According to DFT (LDA), Sb2Al2P3As (No. 156) has a min. optical phonon freq. at Γ (imag. as negative) of -43.23 cm^-1.

According to hybrid DFT (HSE06), YH2Se2Br (No. 11) has a theoretical smallest direct gap of 2.51 eV.

At the DFT-PBEsol level, NaCl-type scandium monophosphide (under 8 GPa pressure) shows an electron-phonon resistivity at 300 K of 9.5 μΩ cm.

At the PW91 level, TiSe (P-6m2) shows a mean atomic volume of 17.7 Å³/atom. In experiments on TiSe (P63/mmc), the volume is 17.06 Å³/atom (diffraction).

According to optB88-vdW, NaLiTaNbS6 (No. 146) has an electron effective mass m* of 0.60 m0.

At the DFT (r2SCAN) level, K2CdGeO4 (No. 82) shows a mean atomic volume of 16.6 Å³/atom.

At the r2SCAN+U+rVV10 level, MnSbF8 (No. 12) shows a theoretical band-gap energy of 2.07 eV.

At the DFT-PBEsol level, Y4Sb3P (No. 221) shows an isotropic shear modulus μ (Hill approximation) of 41.74 GPa, a Young's modulus (Voigt–Reuss–Hill average) of 104.4 GPa, a highest zone-center phonon frequency of the computed cell of 196.6 cm^-1, an excess enthalpy over a mechanical mixture of Fm-3m YSb and Fm-3m YP of 79.07 meV per atom, a ν_VRH of 0.250 and an aggregate compressional wave velocity VP of 4.663 km/s.

At the r2SCAN+D3(BJ) level, a free-standing 2D crystal of InGa3Se4 (No. 11) (3 monolayers) shows a cleavage energy Ecl of 0.27 J/m2.

According to DFT (r2SCAN), CsRbCaSi4 (No. 11) has a theoretical density of 2.84 g/cm^3, an energy relative to the most stable decomposition products of 28 meV per atom and an E_coh per atom of 3.41 eV per atom.

According to DFT (r2SCAN), common salt (NaCl) has a theoretical density of 2.20 g/cm^3 and an E_coh per atom of 3.28 eV per atom. As measured, it has a density of 2.164 g/cm³ (rocksalt, single crystal) and a cohesive energy of 3.2 eV per atom (single crystal, from experimental ionic cohesive energy, ionization energy and electron affinity).

At the PET-MAD-S 1.6 (machine-learned potential) level, D022 titanium trialuminide (No. 139) (remark: without LO-TO splitting) shows a top zone-centre optical mode of 345 cm^-1.

According to DFT (r2SCAN), K2NbSbO6 (No. 139) has a total (electronic + ionic) dielectric constant of 32.5.

According to DFT (r2SCAN), SrCuSi (No. 187) has a smallest principal value of ħω_p of 1.68 eV, a solar absorptance αs (flat surface) of 40 %, a plasmonic figure of merit −ε′/ε″ at 555 nm of 0.44, a power reflection coefficient at 555 nm of 68 % and a reflectance difference between polarizations at 555 nm of 40 points.

At the DFT-PBEsol level, VZr2N3 (I4/mmm) (remark: not the ground state; without LO-TO splitting) shows a top zone-centre optical mode of 656 cm^-1.

At the SevenNet-0 (machine-learned potential) level, NbAgCuAl (P4mm) (remark: doubtful: it relaxed to a cell whose proportions differ from the given one's by over 8%) shows a c44 of 83.62 GPa, a ν_VRH of 0.388, an aggregate compressional wave velocity VP of 4.935 km/s, an isotropic aggregate VS of 2.112 km/s and a Debye characteristic temperature from elastic data of 288.9 K.